DFT results

| Crystal | Symmetry | Case | Method | Result | expt. |
|---|---|---|---|---|---|
| θ-tantalum nitride | P6̄m2 | +4.5% uniaxial strain along [0001], other dimensions held | PBE | electronic DOS in a window of about ±0.2 eV centered on the Fermi energy 0.035 states/eV per atom; E_strain 50.39 meV atom⁻¹; σ (uniaxial, tension positive) 31.61 GPa | - |
| LiCu₃S₈ | C2/m | - | r²SCAN, for the best-conducting or the mean polarisation | energy ħω_pl of the lowest plasma resonance (highest-conductivity or mean polarisation) 2.16 eV | - |
| BaCdBiAs | I4/mmm | - | r2SCAN | net magnetic moment μ 0.00 Bohr magnetons per atom | - |
| Co | Fm-3m | (110) surface, 9.8 Å film | PBEsol | net magnetic moment μ 1.67 Bohr magnetons per atom | - |
| alpha-bismuth telluride | - | - | optB88-vdW | volume 36.0 A^3/atom | volume 33.95 Å³/atom (diffraction) |
| CoFe₃O₆ | Cm | - | r2SCAN | volume 10.7 A^3/atom | - |
| lithium fluoride (LiF) | - | +1% biaxial strain in the (111) plane, other dimensions held | PBEsol+D3(BJ) | conduction-band effective mass 0.87 m_0 | - |
| rock-salt scandium monosulfide | - | +2.4% uniaxial strain along [001] | PBEsol | volume 17.4 A^3/atom | unstrained ScS (Fm-3m): volume 17.23 Å³/atom (diffraction) |
| SiCH₆Br₂ | Cm | - | r²SCAN+D4 | crystal density 2.22 g/cc; energy above the lowest-energy combination of other phases 148 meV atom⁻¹ | - |
| ordered LaAs₀.₂₅P₀.₇₅ | Pm3̄m | - | PBEsol | Hill shear modulus 44.91 GPa; modulus of elasticity (Hill average) 112.6 GPa; highest Gamma-point phonon wavenumber of the calculated cell 208.6 cm⁻¹; mixing enthalpy with respect to Fm3̄m LaP and Fm3̄m LaAs 5.805 meV atom⁻¹; Poisson's ratio νH in the Hill approximation 0.253; longitudinal acoustic velocity (polycrystalline average) 4.956 km s⁻¹ | - |
| ScMo₂B₆ | R3̄m | - | anisotropic Eliashberg theory in r²SCAN | superconducting transition temperature from anisotropic Eliashberg theory with the r2SCAN functional 7.5 K | - |
| TiIrSn4 | P4/nbm | wavelength: 633, thickness: 10 | PBEsol, from the optical spectrum | free-carrier plasma frequency ωp 2.85 eV | - |
| BaAgPb | P-6m2 | - | r2SCAN | formation energy -0.50 eV per atom | - |
| HfO2 | P-62m | compare: structure | PBEsol against the same structure | PBEsol energy relative to the lower-energy structure in its trial report 120 meV atom⁻¹ | - |
| MnCoNiGe | F4̄3m | - | PBEsol | crystal density 8.84 g/cc; DOS(EF) 1.00 per eV per atom | - |
| RbMnCrF₆ | Imma | - | PBE | volume 16.4 A^3/atom | - |